DFT results

Task: estimate the DFT-HSE06 result for the (001) surface of BaTi6O13 [P-1] (ending in BaO over 3 O, from the bulk band edges).
Answer: conduction band minimum below the vacuum level 3.2 eV

Task: estimate the DFT-r2SCAN result for InHBr [Immm] (remark: doubtful: it relaxed to a cell whose proportions differ from the given one's by over 8%).
Answer: calculated band gap 2.4 eV

Task: estimate the r2SCAN with HSE06 band edges result for Dy_{Y} in YBiO4 [P2/c] (in equilibrium with the phases into which the crystal would decompose).
Answer: defect formation energy ΔHD,q (q = +3, EF = EV) -1.91 eV and defect formation energy ΔHD,q (q = 0, EF = EV) 0.06 eV

Q: What does r2SCAN+rVV10 shifted to the HSE06 gap give for C12H14O6 [C222_1]?
A: The a-axis refractive index at 589 nm is 1.70, the refractive index for 589 nm light polarised parallel to the b-axis is 1.74 and the n (E ∥ c, λ = 589 nm) is 1.67.

Q: What does r2SCAN with HSE06 band edges give for Cl_{O} in clinopyroxene MgGeO3 [C2/c] (site 8f at 0.12 0.26 0.12, in the growth that favours it most)?
A: The defect formation energy ΔHD,q (q = +1, EF = EV) is -0.86 eV and the defect formation energy ΔHD,q (q = -1, EF = EV) is 7.13 eV.

Q: What does DFT-r2SCAN give for Ga3AlSb2P2 [Cmm2] (remark: doubtful)?
A: The electron band mass is 0.17 m_e.

Q: What does HSEsol give for Fe2NiGa [F-43m]?
A: The average volume per atom is 12 Å³/atom.
Experimentally, Fe2NiGa (Fm-3m) has a volume of 12.07 Å³/atom (diffraction).

Task: estimate the r2SCAN+rVV10 with HSE06 band edges result for Br_{S} in MgPSeS2 [C2/m].
Answer: (+/0) charge transition level above the VBM 1.62 eV, (+/0) charge transition level below the CBM 1.83 eV, (0/−) charge transition level above the VBM 2.04 eV and (0/−) charge transition level below the CBM 1.41 eV